Calculated properties

| compound | symmetry | method | mean atomic volume [A^3/atom] | experiment |
|---|---|---|---|---|
| perovskite potassium zinc trifluoride | Pm-3m, cubic | GGA-PBEsol | 13 | volume 13.29 Å³/atom (diffraction) |
| NaRuO3 | Cmcm | r²SCAN | 11 | - |
| alpha-NiS | P63/mmc | MACE-MPA-0 (machine-learned potential) | 13 | volume 13.60 Å³/atom (diffraction) |
| AgAuPb3Bi | C2, monoclinic | r²SCAN | 26 | - |
| Ba2TiSnO6 | P4mm | r²SCAN | 14 | - |
| Nb2AlC MAX phase | P63/mmc | r²SCAN | 15 | - |
| ZnCd3S4 | P-43m, cubic | PET-OMAD-S (machine-learned potential) | 23 | - |
| GaB2N2P | P3m1, trigonal | GGA-PBEsol | 10 | - |
| (SCl2)(POCl3) | P2_1/m, monoclinic | r²SCAN | 28 | - |
| YAcO2Cl2 | Imma, orthorhombic | r²SCAN | 20 | - |
| W3CoB4 | Pmm2, orthorhombic | r²SCAN | 10 | - |
| K2EuSnI6 | C2 | r²SCAN | 48 | - |